Formula; Space group; Case; Method; Remark; Calculated bandgap [eV]; experiment
Mn3RuPt12; P4/mmm; -; r²SCAN; -; 0.00; -
InGa2N3; Imm2, No. 44; (100)-plane biaxial strain: +1%; GAM; -; 0.49; -
Al6Sb5As; Cm, No. 8; -; r²SCAN; -; 1.43; -
Ga2(SeO4)3; R-3, No. 148; -; GW (G0W0@r2SCAN); -; 6.10; -
W2FeB2; P4/mbm, No. 127; under uniaxial strain of +0.5% in the [001] direction; TPSS; -; 0.00; -
Ac4O2S3F2; P-3m1; -; HSE06; -; 3.91; -
K4Ce3O7(O2); Cm, No. 8; -; HSE06; -; 3.32; -
CdAs2; P-3m1, No. 164; -; HISS+SOC; -; 0.00; CdAs2 (I4122): band gap 1.0 eV (298 K)
BeCu2SnSeS3; P1; at 20 GPa; HSE06; -; 2.13; -
MgBe4TeSe4; I-4, No. 82; -; DD-RSH-CAM with spin-orbit coupling; -; 3.65; -
Cd4Zn3S5Te2; R3m, No. 160; -; r²SCAN; doubtful: the gap is so narrow that the bands may be crossed or inverted; 0.06; -
MnHfTiO6; P42nm, No. 102; -; HSE06; -; 2.48; -
CsZnRuF6; Imma, No. 74; -; HSE06; -; 2.68; -
AgAlSe2; P-4m2, No. 115; (001)-plane biaxial strain: +1.2%; TASK; -; 2.29; unstrained AgAlSe2 (I-42d): band gap 2.55 eV
CdCl2; R-3m, No. 166; -; r2SCAN+rVV10; -; 4.11; band gap 6.4 eV (single crystal, near-normal-incidence reflectance)
GdMn2Si2; I4/mmm; -; GGA-PBEsol; -; 0.00; -
rhombohedral Al4C3; R-3m; +1.12% shear strain between [1-100] and [0001]; HSE06; -; 2.17; unstrained Al4C3 (R-3m): band gap 2.0 eV (approximate value)
NiRhIr; Imm2, No. 44; -; HSE06; -; 0.00; -
ZnHfF6; Fm-3m, No. 225; -; DD-r2SCANH; -; 12.35; -
InBi; P4/nmm, No. 129; -3.6% (100) biaxial strain, out-of-plane dimension fixed; HSE06; -; 0.00; -
MgCd2Zn2S5; Imm2, No. 44; (001)-plane biaxial strain: -0.5%; HSE06; -; 2.75; -
La6Cu2SiGeSe14; P3, No. 143; -; r²SCAN; -; 1.77; -
ScSnF5; Immm, No. 71; -; HSE06; -; 4.24; -
Ba3Au4In2Ga2; P-3m1, No. 164; -; r²SCAN; -; 0.00; -